α-GeTe
functional: PW91
calculated band-gap energy: 0.44 eV
measured: optical gap = 0.8 eV (crystalline, approximate absorption edge, probably Burstein-shifted above the true gap)

LiBC (space group P63/mmc, no. 194)
functional: r²SCAN+rVV10
density ρ: 2.18 g/cc
energy above the convex hull of competing phases: -91 meV atom⁻¹
cohesive energy: 5.66 eV per atom

β-cristobalite SiO2 (space group I-42d, no. 122), (001) plane strained biaxially by +1.5%
functional: DFT (PBE)
calculated minimum vertical band gap: 5.805 eV
measured: unstrained SiO2 (P42/mnm): optical gap = 8.75 eV (single crystal, 290 K, optical absorption threshold)

chalcopyrite CdGeP2 (space group I-42d), temperature: 300
functional: self-consistent phonons (a learned potential corrected by r²SCAN, on DFT's structure as the potential relaxed it when warm)
lowest static phonon frequency in the supercell at room temperature (SCPH, r2SCAN-corrected potential): 44 cm⁻¹
lowest static phonon frequency among unit-cell-doubling modes at room temperature from SCPH using an r²SCAN-corrected interatomic potential: 54 cm⁻¹
static-limit frequency of the softest q = 0 optical phonon at room temperature from SCPH with a machine-learned force field corrected to r²SCAN: 63 cm⁻¹
lowest optical ω_static(Γ), if polar (SCPH, 300 K, r2SCAN-corrected MLP): 63 cm⁻¹
degree of anharmonicity at room temperature (SCPH, machine-learned potential corrected to r2SCAN): 0.19
SCPH atomic volume at room temperature using an r2SCAN-corrected potential: 22.62 Å^3/atom
measured: volume = 22.15 Å³/atom (diffraction)

Th2CoOsSi2 (space group Imm2, no. 44)
functional: r2SCAN meta-GGA
maximum on-site magnetic moment: 0.82 μ_B
μ_0M_s: 0.08 T
magnitude of the spin polarization at the Fermi level: 28 %
energy of the lowest non-ferromagnetic order relative to the ferromagnetic state: 19.5 meV per magnetic atom

URuGe (space group Pnma)
functional: r2SCAN meta-GGA
remark: the magnetic order is undecided
net magnetization: 0.66 μ_B/atom

Sb2TeI (space group R-3m, no. 166)
functional: r²SCAN+rVV10
density ρ: 5.76 g/cc
energy above the convex hull of competing phases: 25 meV atom⁻¹
cohesive energy: 2.56 eV per atom

TaNb2C3 (space group P-3m1, no. 164)
functional: r2SCAN meta-GGA
atomic volume: 11.2 Å^3/atom

La5Cr3Tc3O18 (space group P1, no. 1)
functional: r2SCAN meta-GGA
density ρ: 6.63 g/cc
energy above the convex hull of competing phases: 18 meV atom⁻¹
cohesive energy: 6.27 eV per atom

LiBi (space group P4/mmm, no. 123)
functional: r2SCAN meta-GGA
density ρ: 7.50 g/cc
energy above the convex hull of competing phases: 17 meV atom⁻¹
cohesive energy: 2.33 eV per atom
total density of states (TDOS) at E_F: 0.31 per eV per atom
measured: density = 7.43 g/cm³ (tetragonal, X-ray)

vacancy-ordered double perovskite Cs2SnCl6 (space group Fm-3m, no. 225), P = 4.5 GPa
functional: PET-OMAD-S (machine-learned potential)
κ_l,avg (300 K): 1.341 W m-1 K-1
average κ_L at room temperature (isotopically pure): 1.351 W m-1 K-1

MgIn2Te4 (space group I-4, no. 82)
functional: r²SCAN+rVV10
density ρ: 5.15 g/cc
energy above the convex hull of competing phases: -11 meV atom⁻¹
cohesive energy: 3.05 eV per atom
measured: MgIn2Te4 (β-Cu2HgI4 type, I-42m): density = 5.39 g/cm³